formula & symmetry & case & experiment & method & result \\
\hline
tetragonal ordered RbBr0.5Cl0.5 & P4/mmm, #123 & - & - & GGA-PBE & orientation-averaged linear thermal expansion coefficient αL(300 K) 44.93 10⁻⁶/K; mean Gruneisen parameter ⟨γ⟩ (300 K) 1.717; heat capacity at constant pressure (300 K) 52.76 J/(mol K); S at 298.15 K 105.98 J/(mol K) \\
rhombohedral Sb & - & pressurized to 0.5 GPa & Sb (R-3m) at ambient pressure: linear thermal expansion coefficient = 11 10⁻⁶/K (298 K, approximate), Grüneisen parameter = 0.92 (from cV/beta extrapolated to 0 K), heat capacity = 25 J/(mol K) (273 to 373 K); Sb (rhombohedral, R-3m) at ambient pressure: standard entropy = 45.7 J/(mol K) (298 K) & GGA-PBEsol & lowest optical-branch frequency at the BZ center (negative for an imaginary mode) 84.76 1/cm; orientation-averaged linear thermal expansion coefficient αL(300 K) 9.534 10⁻⁶/K; mean Gruneisen parameter ⟨γ⟩ (300 K) 0.941; heat capacity at constant pressure (300 K) 24.76 J/(mol K); S at 298.15 K 45.85 J/(mol K) \\
rhombohedral Sr2N & R-3m, #166 & - & - & GGA-PBEsol & lowest optical-branch frequency at the BZ center (negative for an imaginary mode) 101.4 1/cm; orientation-averaged linear thermal expansion coefficient αL(300 K) 11.93 10⁻⁶/K; mean Gruneisen parameter ⟨γ⟩ (300 K) 0.688; heat capacity at constant pressure (300 K) 70.47 J/(mol K); S at 298.15 K 100.38 J/(mol K) \\
hexagonal ScNi2Al3 & P6/mmm, #191 & element: Sc & - & r2SCAN, harmonic & high-to-low edge ratio of the lowest-lying vibrational band gap at the r2SCAN level (1 if no gap opens) 1; E_ZPE (r2SCAN) 44.4 meV atom⁻¹; phonon entropy at 298 K calculated with r2SCAN 151.2 J/(mol K); average vibrational frequency of Sc (r2SCAN) 166 1/cm; scandium mean force constant ⟨F⟩ calculated with r2SCAN 80 N/m; 1D u_rms(Sc) at 0 K (r2SCAN) 0.0499 Å \\
rock-salt MgS & Fm-3m, #225 & - & heat capacity = 45.6 J/(mol K) (298.15 K, evaluated compilation) & r2SCAN+rVV10, harmonic, at constant volume & CV(298 K) from r2SCAN harmonic phonons 44.8 J/(mol K) \\
Na2BrCl & P4/mmm & - & - & PET-OMAD-S (machine-learned potential) & orientation-averaged linear thermal expansion coefficient αL(300 K) 43.05 10⁻⁶/K; mean Gruneisen parameter ⟨γ⟩ (300 K) 1.779; heat capacity at constant pressure (300 K) 103.28 J/(mol K); S at 298.15 K 161.48 J/(mol K) \\
LuPdSn & P-62m & element: Sn & - & r2SCAN, harmonic & high-to-low edge ratio of the lowest-lying vibrational band gap at the r2SCAN level (1 if no gap opens) 1.05; E_ZPE (r2SCAN) 20.8 meV atom⁻¹; phonon entropy at 298 K calculated with r2SCAN 127.2 J/(mol K); average vibrational frequency of Sn (r2SCAN) 128 1/cm; tin mean force constant ⟨F⟩ calculated with r2SCAN 125 N/m; 1D u_rms(Sn) at 0 K (r2SCAN) 0.0358 Å \\
antifluorite Li2S & Fm-3m, #225 & pressurized to 10 GPa & Li2S (cubic, Fm-3m) at ambient pressure: standard entropy = 63 J/(mol K) & GGA-PBEsol & lowest optical-branch frequency at the BZ center (negative for an imaginary mode) 443.5 1/cm; orientation-averaged linear thermal expansion coefficient αL(300 K) 10.58 10⁻⁶/K; mean Gruneisen parameter ⟨γ⟩ (300 K) 0.998; heat capacity at constant pressure (300 K) 57.48 J/(mol K); S at 298.15 K 48.00 J/(mol K) \\
B1 ZnO & - & pressurized to 12 GPa & ZnO (Fm-3m): linear thermal expansion coefficient = 15.9 10⁻⁶/K (nanostructure, 298 K, X-ray powder diffraction); ZnO (P63mc) at ambient pressure: standard entropy = 10.4 cal/(mol K) (298 K, heat capacity integration); ZnO (zincite, P63mc) at ambient pressure: Grüneisen parameter = 0.814 (298 K), heat capacity = 40.25 J/(mol K) (298 K) & DFT-LDA & orientation-averaged linear thermal expansion coefficient αL(300 K) 8.670 10⁻⁶/K; mean Gruneisen parameter ⟨γ⟩ (300 K) 1.779; heat capacity at constant pressure (300 K) 41.82 J/(mol K); S at 298.15 K 42.32 J/(mol K) \\
monoclinic Sc2ZrAs2Se2 & P2_1/m, #11 & - & - & PET-MAD, harmonic, on a structure that the potential relaxed and DFT didn't & edge ratio ν_high/ν_low of the lowest-lying vibrational band gap predicted by an ML potential (1 for a gapless spectrum) 1; vibrational zero-point energy calculated with a machine learning force field 29.5 meV atom⁻¹; harmonic lattice entropy at 298 K from ML force field phonons 239.4 J/(mol K) \\
alpha-Zr & - & pressurized to 3 GPa & Zr (P63/mmc) at ambient pressure: Grüneisen parameter = 1.09, standard entropy = 38.99 J/(mol K) (298.15 K); Zr (hexagonal, P63/mmc) at ambient pressure: heat capacity = 25.6 J/(mol K) (298 K); Zr (α (hexagonal), P63/mmc) at ambient pressure: linear thermal expansion coefficient = 5.9 10⁻⁶/K & GGA-PBEsol & lowest optical-branch frequency at the BZ center (negative for an imaginary mode) 63.40 1/cm; orientation-averaged linear thermal expansion coefficient αL(300 K) 4.211 10⁻⁶/K; mean Gruneisen parameter ⟨γ⟩ (300 K) 0.719; heat capacity at constant pressure (300 K) 24.90 J/(mol K); S at 298.15 K 40.35 J/(mol K) \\
rhombohedral PrNiO3 & - & - & - & PBEsol, harmonic, at constant volume & constant-volume heat capacity at 298 K (PBEsol, harmonic approximation) 101.5 J/(mol K) \\